Calculated properties

- Mg2 S3 Sr1 (space group P-3m1): r2SCAN shifted to the HSE06 gap photon energy at which the direct absorption coefficient reaches 1 μm⁻¹ 3.99 eV, calculated onset energy in excess of the band gap Eg 0.46 eV, photon energy at which the direct absorption coefficient reaches 10 μm⁻¹ 4.45 eV, α at 589 nm (direct transitions only) 0.00 per μm, ideal solar cell efficiency for a 0.5 μm thick absorber with direct absorption only 0.0 %
- Ag1 Ga1 Ge1 S3 Se1 (space group P1): DFT-HSE06 calculated Eg (direct) 2.973 eV
- Au1 Cu1 In1 (space group I4mm): BLYP calculated band gap Eg 0.0 eV
- Ag3 Np1 Se4 (space group C2/m): DFT-r2SCAN atomic volume 23 Å³/atom
- Nb4 Si3 W1 (space group I4/mcm), (101)-oriented surface, 6.7 Å thick layer: DFT-r2SCAN density of electronic states g(E) within roughly 0.2 eV on either side of the Fermi level 0.602 states/eV per atom
- LiAsF6·3H2O (space group P63mc), holes in the valence band: HSE06+SOC maximum S²σ/τ at 300 K 11 ×10¹⁰ W/(m K² s), maximum S²σ/τ at 600 K 18 ×10¹⁰ W/(m K² s), maximum S²σ/τ at 900 K 27 ×10¹⁰ W/(m K² s)
- Cd1 Ga4 Sb4 Se1 (space group R3m), Va_{Sb}, site at 0 0 0.95, multiplicity 3, Wyckoff letter a: DFT-HSE06 (remark: further charges may be stable) (+1/0) CTL above the VBM 0.03 eV, (+1/0) CTL below the CBM 0.77 eV, (0/-1) CTL above the VBM 0.31 eV, (0/-1) CTL below the CBM 0.48 eV
- V2SiO4 (space group Fd-3m): r2SCAN+U F_vib including zero-point energy at 50 K 84 meV/atom, F_vib including zero-point energy at 100 K 83 meV/atom, F_vib including zero-point energy at 200 K 78 meV/atom, F_vib including zero-point energy at 298 K 67 meV/atom, F_vib including zero-point energy at 600 K 0.0 meV/atom, F_vib including zero-point energy at 1000 K -141 meV/atom
- Hg4 Mg1 S1 Te4 (space group Imm2): DFT-PBEsol lowest ω_opt(Γ) (< 0 if imaginary) 13.88 cm⁻¹
- rhombohedral LaFeO3 (space group R-3c), -1.2% biaxial strain in the (0001) plane: DFT-r2SCAN atomic volume 12 Å³/atom; vs measured: unstrained LaFeO3 (Pnma): volume 12.10 Å³/atom (50 K, diffraction)
- Ga9 Ir2 Mg3 (space group Immm): DFT-r2SCAN imaginary part of the interband dielectric function at 3 eV 22, imaginary part of the interband dielectric function at 5 eV 8.8
- Lu1 O6 Ra2 Re1 (space group Fm-3m): DFT-r2SCAN atomic volume 15 Å³/atom
- Au3 Cu1 La4 (space group Pmm2): DFT-r2SCAN mean La Bader volume 24.4 Å3, mean Cu Bader volume 25.4 Å3, mean Au Bader volume 31.5 Å3
- K1 O2 Y1 (space group R-3m): DFT-PBEsol E_f -2.8 eV atom⁻¹
- h-BN (space group P63/mmc), F_{i}: DD-RSH-CAM (remark: further charges may be stable) zero-phonon line for electron capture in charge state 0 5.16 eV, Franck–Condon shift for electron capture at charge 0 0.95 eV, mean phonon energy Eph for capture of an electron by the 0 charge state 127 meV, classical barrier for nonradiative electron capture in the 0 charge state 4.64 eV, free-to-bound emission peak (radiative electron capture, initial q = 0) 4.21 eV, 300 K emission peak width (FWHM) for capture of a CBM electron by the 0 charge state 0.83 eV
- MnBr3 (space group P-1): r2SCAN+U+rVV10 electron m* at 8° relative to [110] 1.2 m_0, electron m* at 23° relative to [01−1] 3.3 m_0
- Cr2 O4 Sn1 (space group R-3m): r2SCAN+U bulk modulus B 32 GPa
- Ba1 F1 Te2 Y1 (space group P4/mmm), at 300 kelvin: r2SCAN+rVV10 κph 3.1 W m-1 K-1, lattice contribution to thermal conductivity in the isotopically pure limit 3.1 W m-1 K-1, lattice thermal conductivity at a grain size of 100 nm 2.7 W m-1 K-1, phonon thermal diffusivity Dph 2.5 mm²/s, heat capacity at constant volume (Cv) 1.26 MJ/(m³ K), heat-capacity-weighted phonon–phonon linewidth in per cent of frequency 3.7
- La5 Li1 Te8 (space group I-4): r2SCAN+rVV10 shortest Li–Te bond length 3.14 angstrom, shortest La–Te bond length 3.21 angstrom
- K1 O12 P3 Zr2 (space group R-3c): DFT-HSE06 calculated Eg (direct) 6.32 eV, calculated band gap in the presence of spin-orbit coupling 6.28 eV
- Cu2 Se2 Si1 Te2 Zn1 (space group C2), holes in the valence band: HSE06+SOC maximum S²σ/τ at 300 K 8.2 ×10¹⁰ W/(m K² s), maximum S²σ/τ at 600 K 31 ×10¹⁰ W/(m K² s), maximum S²σ/τ at 900 K 56 ×10¹⁰ W/(m K² s)
- B2 La5 N6 (space group C2/m): DFT-r2SCAN atomic volume 16 Å³/atom; vs measured: volume 15.60 Å³/atom (diffraction)
- Al1 Ba5 Ir2 O11 (space group Pnma): DFT-r2SCAN DOS effective mass md* of the conduction band 10 m_0, conduction band effective density of states Nc at 300 K 8.3e+20 per cm³, separation between the lowest conduction band and the next one of the same spin 0.00 eV, effective mass of a hole (m*h) 4.0 m_0, density-of-states mass md* for holes 3.6 m_0, hole effective density of states (Nv) at 300 K 1.7e+20 per cm³
- hexagonal TaB2: DFT-r2SCAN mean CLTE (100 K) 3.7 10⁻⁶/K, mean CLTE (200 K) 5.7 10⁻⁶/K, mean CLTE (300 K) 7.1 10⁻⁶/K, mean CLTE (400 K) 8.0 10⁻⁶/K, mean CLTE (500 K) 8.5 10⁻⁶/K, mean CLTE (700 K) 9.1 10⁻⁶/K; vs measured: linear thermal expansion coefficient 8.4 10⁻⁶/K (293 to 1923 K)
- LiO (space group P42/mnm): r2SCAN+D3(BJ)-ATM static εr 6
- FeRhAu (space group Cmcm): DFT-r2SCAN interband ε2 averaged over 800–2500 nm 45
- Ga3 Pu1 (space group R-3m): DFT-r2SCAN maximum local spin magnetic moment μ_spin within a sphere 4.95 μ_B
- CuAl2-type Ta2Ni: DFT-PBEsol ρ0λ along c 8.301 10⁻¹⁶ Ω m²
- Co1 Pd2 Pt5 (space group I4/mmm): DFT-r2SCAN magnetization M 0.0 μ_B/atom
- Br1 Cl1 S2 Ta1 (space group P-1): DFT-HSE06 calculated Eg (direct) 2.40 eV, calculated band gap in the presence of spin-orbit coupling 2.36 eV, calculated direct gap Eg,dir with spin-orbit coupling included 2.38 eV
- Cu3 In1 (space group P-6m2): DFT-r2SCAN E_f 0.2 eV atom⁻¹
- Ba1 Bi2 Mg1 Sr1 (space group Cmc21), holes in the valence band: HSE06+SOC maximum S²σ/τ at 300 K 2.7 ×10¹⁰ W/(m K² s), maximum S²σ/τ at 600 K 8.9 ×10¹⁰ W/(m K² s), maximum S²σ/τ at 900 K 16 ×10¹⁰ W/(m K² s)